DFT results

Crystal & Symmetry & Case & measured & Theory & Remark & Result \\
\hline
tetragonal BiOBr & P4/nmm & - & - & the study of doping limits (r²SCAN+rVV10, against HSE06's band edges) & - & p-type doping limit relative to the valence band maximum 0.60 eV; n-type doping limit below the CBM 0.10 eV \\
Al$_8$Ga$_8$MnCdMg$_6$O$_{32}$ & #1 & - & - & DFT (r2SCAN) & - & cell volume per atom 9.8 Å^3/atom \\
boron nitride & #42 & - & BN (F-43m): electronic permittivity = 4.5 & r²SCAN+rVV10 and r²SCAN & - & centre wavenumber of the strongest Raman band 1372 cm⁻¹; % of total integrated Raman intensity in the dominant peak 51; Raman efficiency dS/dΩ of the most intense line 130 ×10⁻⁹ per cm per sr; total Raman scattering efficiency 250 ×10⁻⁹ per cm per sr; average ion-clamped dielectric constant 3.85 \\
zirconium molybdate & #163 & - & - & r²SCAN+rVV10 & - & average Bader charge of Zr 2.79 e; average Bader charge of Mo 2.78 e; average Bader charge of O -1.04 e \\
Al$_8$Cr$_4$Pr & #139 & - & - & DFT (r2SCAN) & 4f moments left out & volume dependence of the magnetic moment, ∂ln m/∂ln V 0.90; bulk modulus B 94.2 GPa \\
ZrHf$_2$N$_2$ & #166 & - & - & DFT (r2SCAN) & - & coefficient of thermal expansion (CTE) in the a direction at room temperature 6.4 ppm/K; thermal expansion coefficient along the b axis at room temperature 6.4 ppm/K; coefficient of thermal expansion (CTE) in the c direction at room temperature 6.2 ppm/K \\
Fe$_3$Mn$_4$ZnN$_8$ & #115 & j: 1.2, double counting: fixed, bands: r2scan, kelvin: 600, wavelength: 5000 & - & r²SCAN+DMFT at 600 K with J = 1.2 eV, no U on the anions and a fixed double counting & - & calculated paramagnetic-state gap in the dynamical mean-field theory calculation of optical properties 0.0 eV; R(5000 nm) from DMFT 81 %; α(5000 nm) from DMFT 24.1 per μm; ratio of DMFT to DFT optical spectral weight up to 0.5 eV 95 %; fraction of incident solar energy absorbed by the flat metal surface in DMFT 42 %; T$_{vis}$ of a 10 nm metal film from DMFT 32 % \\
HT-TiTbGe & - & - & - & DFT (r2SCAN) & - & mean imaginary part of the interband dielectric function from 800 to 2500 nm 19 \\
CrInMgO$_4$ & #91 & at 300 K & - & r²SCAN+U & - & lattice thermal conductivity (k$_L$) 23 W/m·K; isotopically pure lattice thermal conductivity 23 W/m·K; lattice thermal conductivity including grain-boundary scattering (100 nm grains) 7.3 W/m·K; lattice contribution to the thermal diffusivity 8.4 mm²/s; constant-volume volumetric heat capacity ρc_v 2.69 MJ/(m³ K); heat-capacity-weighted anharmonic linewidth (% of frequency) 0.77 \\
ordered In$_{0.5}$Al$_{0.5}$Bi & #122 & Zn substitutional on In, 1 in 8 & - & PET-MAD-S 1.6 (machine-learned potential) & - & substitutional energy 0.46 eV \\
CoMg$_3$Sc$_4$ & #123 & - & - & DFT (r2SCAN) & - & interband contribution to ε$_2$ at 3 eV 9.6; interband contribution to ε$_2$ at 5 eV 7.1 \\
PtY$_3$O & #63 & - & - & DFT (r2SCAN) & - & number of interstitial electrons per formula unit 0.14 \\
Hg$_2$Nd & #191 & - & - & DFT (r2SCAN) & 4f levels left out & calculated band gap 0.00 eV \\
calcium nitride & #60 & - & Ca3N2 (β, pseudohexagonal): density = 2.67 g/cm³ (theoretical density) & DFT (r2SCAN) & - & energy above the hull (EAH) 32 meV/atom; atomisation energy per atom 4.09 eV atom⁻¹; ρ 2.83 g/cm³ \\
protactinium tetrachloride & #141 & - & - & r²SCAN+rVV10 & - & F$_{vib}$ including zero-point energy at 50 K 28 meV/atom; F$_{vib}$ including zero-point energy at 100 K 23 meV/atom; F$_{vib}$ including zero-point energy at 200 K 0.0 meV/atom; F$_{vib}$ including zero-point energy at 298 K -34 meV/atom; F$_{vib}$ including zero-point energy at 600 K -179 meV/atom; F$_{vib}$ including zero-point energy at 1000 K -432 meV/atom \\
Al$_4$Ni$_2$Sc$_5$ & #55 & - & - & DFT (r2SCAN) & - & V$_{zz}$ at the Ni nucleus 5.80 ×10²¹ V/m²; Ni quadrupolar asymmetry parameter η$_Q$ 0.39; magnitude of e²qQ/h at the Ni site 22.7 MHz; highest zero-field quadrupole resonance frequency of the Ni nuclei 11.6 MHz \\